Computed values

DFT (r2SCAN) run on MgTi₂H₇ (Immm) finished: theoretical band gap = 0.00 eV
PBE+D3(BJ) run on In₆Se₅S (Cm), sheet, N = 2 layers finished: cleavage energy = 0.32 J/m²
r²SCAN+D4 run on RhTe3 (Pnma) finished: theoretical band gap = 0.00 eV
DFT (PBEsol) run on Ge₅Si (P3m1) finished: theoretical band gap = 0.29 eV
DFT (r2SCAN) run on Ca3Th2Ti2N6 (I4/mmm) finished: net magnetic moment = 0.00 μB per atom
DFT (LDA) run on HfSSe, sheet, bilayer, 180° twist, S on top of S finished: binding energy of the two layers = 0.170 J/m²
DFT (r2SCAN) run on Heusler Ru₂VSi finished: formation energy = -0.64 eV per atom
r²SCAN+U run on CrGeO₄ (I4₁md) finished: volume = 9.4 Å³ per atom
DFT (PBEsol) run on Ca₂ZnN₂ (I4/mmm), -0.8% isotropic strain within the (001) plane (remark: without LO-TO splitting) finished: highest zone-center phonon frequency = 676 cm⁻¹
DFT (LDA) run on NiAs-type PtSn (P63/mmc) finished: density of states within about 0.2 eV of the Fermi level = 0.372 states/eV per atom, mean Fermi velocity = 9.538 10⁵ m/s
vdW-DF-cx run on A7 elemental antimony, +2% isotropic strain within the (0001) plane (remark: doubtful: the k-mesh, or the interpolation on it, may be too coarse) finished: density of states within about 0.2 eV of the Fermi level = 0.062 states/eV per atom
DFT (r2SCAN) run on chalcopyrite CuBSe₂ finished: net magnetic moment = 0.00 μB per atom
DFT (r2SCAN) run on HfTaSi (Fmmm) finished: density = 12.58 g/cm³, cohesive energy = 7.03 eV/atom, states at Fermi level = 0.50 per eV per atom
vdW-DF3-opt2 run on Lu2OsCl2 (R-3m), no spin finished: volume = 21.9 Å³ per atom
DFT (r2SCAN) run on B3 magnesium telluride finished: volume = 33.8 Å³ per atom [measured: MgTe (P63mc): volume 33.00 Å³/atom (diffraction)]
DFT (PBEsol) run on Na₂HgO₂ (I4/mmm) (remark: doubtful) finished: hole mass (harmonic mean over directions) = 2.600 m_e
DFT (r2SCAN) run on K₂BeTiO₄ (I4̄) finished: formation energy = -2.69 eV per atom
DFT (r2SCAN) run on RuSi₂P₄ (Cm) finished: density = 4.08 g/cm³, energy above competing phases = 35 meV/atom, cohesive energy = 4.58 eV/atom
DFT (PBEsol) run on B2 ScMg finished: volume = 22.6 Å³ per atom
r²SCAN+U run on AgMnF5 (C2/c) finished: net magnetic moment = 0.43 μB per atom
DFT (PBE) run on AlB₂ (aluminium diboride) (P6/mmm) finished: shear modulus = 115 GPa, Young's modulus = 286 GPa [measured: Young's modulus 500 GPa (single crystal, platelets, tensile, in platelet plane)]
DFT (r2SCAN) run on FeCo₆Ga (P6̄m2) finished: density = 8.88 g/cm³, energy above competing phases = 152 meV/atom, cohesive energy = 4.46 eV/atom, states at Fermi level = 0.89 per eV per atom
DFT (PBE) run on MnCoAs (P6̄2m) finished: density = 8.14 g/cm³, energy above competing phases = 14 meV/atom, cohesive energy = 4.20 eV/atom, states at Fermi level = 0.49 per eV per atom
HSE06@PBE run on cubic perovskite sodium magnesium trifluoride finished: theoretical smallest direct gap = 8.545 eV